Crystal & Symmetry & Case & expt. & Method & Mean atomic volume [A^3/atom] \\
\hline
cubic MgPdSn & F$\bar{4}$3m & - & - & r2SCAN & 20.9 \\
orthorhombic Al$_9$Co$_2$Sr & Cmc2$_1$ & - & - & r2SCAN & 16.8 \\
triclinic AuMgO$_2$ & P$\bar{1}$ & - & - & r2SCAN & 12.5 \\
BaCdGeS4 & P21/m & - & - & PBEsol & 24.3 \\
Ru3Ni2GeSi4 & Amm2 & - & - & PBEsol & 12.1 \\
hexagonal Al$_2$CuInO$_4$ & P$\bar{6}$m2 & - & - & PBEsol & 10.8 \\
rhombohedral ordered Sn$_{0.4}$Si$_{0.1}$Ge$_{0.5}$ & R3m & - & - & PET-OMat-S (machine-learned potential) & 28.4 \\
monoclinic AlF$_6$NOZn & C2/m & - & - & r2SCAN & 12.6 \\
trigonal AsCsGe & P3m1 & - & - & r2SCAN & 31.3 \\
monoclinic AgAs$_2$ & P2$_1$/c & - & - & r2SCAN & 22.9 \\
orthorhombic AgCu$_2$Zn & Pmmn & - & - & r2SCAN & 13.4 \\
tetragonal Ca$_3$Sn$_2$Zn & P4/mmm & - & - & r2SCAN+SOC & 26.8 \\
4H hexagonal Ag & - & under uniaxial strain of -1% in the [11$\bar{2}$0] direction & unstrained Ag (P63/mmc): volume = 18.04 Å³/atom (diffraction) & MACE-MPA-0 (machine-learned potential) & 18.0 \\
La4Ge3 & I-43d & - & - & r2SCAN & 29.6 \\
cubic BiDy$_4$Pt$_4$Sb$_3$ & P$\bar{4}$3m & - & - & PET-OMat-S (machine-learned potential) & 24.4 \\
YScIn2N4 & P4/mmm & +3.6% biaxial strain in the (001) plane & - & r2SCAN & 13.5 \\
inverse spinel In$_2$MgO$_4$ & Imma & - & - & r2SCAN & 12.5 \\
monoclinic As$_2$LiO$_7$Sc & C2 & - & - & r2SCAN & 12.4 \\
CaPb2WO6 & P21/c & - & - & r2SCAN & 14.1 \\
tetragonal AlCu$_6$Ni & P4/mmm & - & - & r2SCAN+rVV10 & 11.4 \\
rhombohedral BaBiISr & R3m & - & - & optB88-vdW & 44.8 \\
orthorhombic Cs$_2$Te$_2$Zn & Ibam & - & - & r2SCAN+rVV10 & 41.9 \\
monoclinic Cl$_6$CoKSc & C2 & - & - & r2SCAN+U+rVV10 & 26.6 \\
B1 CTa & - & -2.4% biaxial strain parallel to (111) & unstrained CTa (Fm-3m): volume = 11.04 Å³/atom (diffraction) & rev-vdW-DF2 & 10.7 \\
rhombohedral MgRh & R$\bar{3}$m & - & MgRh (Pm-3m): volume = 14.88 Å³/atom (diffraction) & LDA & 14.1 \\
tetragonal Au$_2$ScSn & I4/mmm & - & - & r2SCAN & 19.6 \\
Sr3Pd3Al2 & Pnma & - & - & r2SCAN & 25.1 \\
BaPd2Se4 & P21/m & - & - & r2SCAN+rVV10 & 25.0 \\
cubic Fe$_4$IrTi & F$\bar{4}$3m & under uniaxial strain of -2.4% in the [001] direction & - & MACE-MPA-0 (machine-learned potential) & 12.7 \\
tetragonal GaNbO$_6$V & P4$_2$nm & - & - & r2SCAN+U & 10.5 \\
orthorhombic Al$_3$B$_5$PSb$_7$ & Pmm2 & - & - & r2SCAN & 21.2 \\
Y4AsSbBi2 & P2/m & - & - & r2SCAN & 29.4 \\